Simulation summary

[r2SCAN meta-GGA] MgIn2Sn3 (Cmmm, No. 65): atomic volume = 26.6 Å³/atom
[vdW-DF-cx] Pd2ZrGa (Fm-3m): heat of formation = -0.75 eV/atom
[r2SCAN meta-GGA] CrSnRuO6 (P4_2nm, No. 102), recoil-free γ-ray resonance absorption by tin-119: Sn Mössbauer isomer shift with respect to CaSnO3 or SnO2 = 0.18 mm/s, Sn quadrupole splitting = -0.41 mm/s, Vzz(Sn) = 4.38 ×10²¹ V/m², tin electric field gradient (EFG) asymmetry parameter = 0.92
[r2SCAN meta-GGA] kagome Fe3Sn2 (R-3m, No. 166): ħω_p = 3.90 eV, rms electron group velocity at EF = 4.32 ×10⁵ m/s, ρ0 × λ = 17.1 ×10⁻¹⁶ Ω m², smallest principal plasma frequency = 3.53 eV, maximum Drude plasma frequency = 4.07 eV, ρλ product along the best axis = 15.4 ×10⁻¹⁶ Ω m²
[PET-MAD-S 1.6 (machine-learned potential)] BaPdSb2 (Cmcm, No. 63): heat of formation = -0.92 eV/atom
[r2SCAN meta-GGA] NaEuPS4 (P2_1/m, No. 11): density ρ = 3.27 g/cm^3
[r2SCAN+rVV10] KH3Se2O6 (Pbcn, No. 60): 3p orbital population per K atom (occupied states) = 6.0, centroid of the occupied K 3p PDOS (E_VBM = 0) = -10.71 eV, 1s orbital population per H atom (occupied states) = 0.4, centroid of the occupied H 1s PDOS (E_VBM = 0) = -6.65 eV, 4p orbital population per Se atom (occupied states) = 2.2, centroid of the occupied Se 4p PDOS (E_VBM = 0) = -4.46 eV
[GGA-PBEsol] Zr3In (Pm-3n, No. 223): heat of formation = -0.28 eV/atom
[r2SCAN meta-GGA] Li3TcH7 (P1): atomic volume = 8.0 Å³/atom
[r2SCAN meta-GGA] Gd4PdCd (F-43m, No. 216): Vzz(Pd) = 13.8 ×10²¹ V/m², palladium electric field gradient (EFG) asymmetry parameter = 0.48, magnitude of e²qQ/h at the Pd site = 220 MHz, position of the highest-frequency peak in the palladium NQR spectrum = 63.3 MHz, Vzz(Cd) = 3.09 ×10²¹ V/m², cadmium electric field gradient (EFG) asymmetry parameter = 0.72
[r2SCAN meta-GGA] CaPdAgGe2 (I-4m2): 4p orbital population per Ge atom (occupied states) = 3.3, occupied Ge 4p band center relative to the Fermi level = -3.07 eV
[r2SCAN meta-GGA] ZnSnP2 (P-4m2): ion-clamped dielectric constant (r²SCAN) = 10.66; vs experiment: ZnSnP2 (sphalerite, F-43m): electronic permittivity 8.3
[r2SCAN+U] Cu3(PO4)2 (R3, No. 146): hull distance = 90 meV per atom, density ρ = 4.09 g/cm^3
[r2SCAN+U+rVV10 shifted to the HSE06 gap] Rb3TiCl4F2 (I4/mmm, No. 139): no(589 nm) = 1.61, refractive index along the c axis at 589 nm = 1.58
[a Pourbaix diagram (r2SCAN, with tabulated energies of ions and oxides)] Zn2Te3O8 (C2/c, No. 15), pH: 7: energy above the Pourbaix hull at pH = 7 and E = 1.23 V = 0.17 eV/atom, dissolved plus gaseous atom fraction on an O- and H-free basis (pH = 7, E = 1.23 V) = 47 %, volume ratio of oxygen-containing solid products to the parent phase at pH 7 and 1.23 V = 0.4
[GGA-PBEsol] ordered Cs0.2Rb0.4K0.4H (C2/m, No. 12): arithmetic mean of the Voigt and Reuss shear moduli = 9.17 GPa, VRH-averaged elastic modulus E = 22.02 GPa, ν (Hill average) = 0.201, vL (polycrystal) = 3.108 km s⁻¹, transverse sound velocity vt of the polycrystalline aggregate = 1.901 km s⁻¹
[a dielectric-dependent hybrid with spin–orbit coupling] β-Al0.25Ga1.75O3/β-Al1.25In0.25Ga0.5O3 on β-Al1.25In0.25Ga0.5O3(010): conduction band offset of β-Al1.25In0.25Ga0.5O3 with respect to β-Al0.25Ga1.75O3 = 0.486 eV, theoretical band gap Eg of β-Al0.25Ga1.75O3 = 5.378 eV, theoretical band gap Eg of β-Al1.25In0.25Ga0.5O3 = 6.031 eV
[r2SCAN meta-GGA] SrLa3Te4 (Cmmm, No. 65): lattice constant a = 9.261 Å, unit cell dimension b = 13.06 Å, c lattice constant = 4.605 Å, density ρ = 6.051 g/cm^3, mean nearest-neighbor separation = 3.260 Å
[r2SCAN+rVV10] Ba4AuSb2 (R-3m, No. 166): Bader volume averaged over Ba sites = 31.5 Å3, Bader volume averaged over Au sites = 36.6 Å3, Bader volume averaged over Sb sites = 57.1 Å3
[r2SCAN+U] PuAm2O6 (P-3m1, No. 164): atomic volume = 13.1 Å³/atom
[GGA-PBEsol] CrSi4P4 (P1, No. 1), P-site Se (Se_P) (site 1 of 4), 1 in 16: average DOS within approximately ±0.4 eV of the Fermi level = 0.244 states/eV per atom, net μ_spin per cell = 7 μ_B, largest local spin magnetic moment μ_spin = 1.796 μ_B
[r2SCAN+rVV10] Ru (0001)/B-terminated aluminium diboride-structured ZrB2 (0001) interface: W_sep = 5.49 J m-2, interfacial work of adhesion (bounded above by 2γ of the metal) = 5.49 J m-2, Young contact angle θY = 46 deg, metal–substrate distance = 1.81 Å
[r2SCAN meta-GGA] CdSbS2Br (C2/m, No. 12): b-axis electron effective mass = 0.19 m_0, electron effective mass at 5° from the normal to the ab plane = 1.0 m_0, electron m* at 5° relative to the a axis = 4.0 m_0
[r2SCAN meta-GGA] Ti3CoPt2 (P4/mmm, No. 123): wavelength of the reflectance dip = 420 nm, reflectance at the dip minimum = 46 %
[r2SCAN meta-GGA] La2Sn2O7 (Fd-3m, No. 227): maximum directional lattice thermal conductivity at 300 K from the Boltzmann transport equation with r2SCAN = 7.15 W m-1 K-1
[GW (G₀W₀@r2SCAN)] ScAgO2 (P6_3/mmc, No. 194): theoretical band gap = 3.71 eV; vs experiment: ScAgO2 (R-3m): optical gap 3.8 eV (powder, diffuse reflectance)
[r2SCAN+rVV10] In6HfS8 (Fm-3m, No. 225): density ρ = 5.45 g/cm^3, ΔE vs. competing phases = 132 meV per atom, atomization energy per atom = 3.94 eV/atom, DOS at EF = 0.51 per eV per atom
[r2SCAN meta-GGA] ScCo6Ge6 (Imm2, No. 44): avg. Bader charge (Sc) = 1.57 e, avg. Bader charge (Co) = -0.19 e, avg. Bader charge (Ge) = -0.08 e
[r2SCAN+rVV10] Sb(SO4)F3 (P2_12_12_1, No. 19): energy offset between the first and second valence bands = 0.00 eV
[r2SCAN+rVV10] GaZr4Se8 (R-3m, No. 166): compression modulus = 28 GPa
[r2SCAN shifted to the HSE06 gap] PbAlO(AsO4) (C2/c, No. 15): direct absorption edge (α = 1 μm⁻¹) = 4.94 eV, theoretical onset energy in excess of the band gap Eg = 0.39 eV, direct absorption edge (α = 10 μm⁻¹) = 5.13 eV, direct absorption coefficient at 589 nm = 0.00 per μm, ideal PCE at 0.5 μm absorber thickness (direct transitions only) = 0.0 %
[r2SCAN+rVV10] CsAgHfSe2S (P2_1/m, No. 11): compression modulus = 36 GPa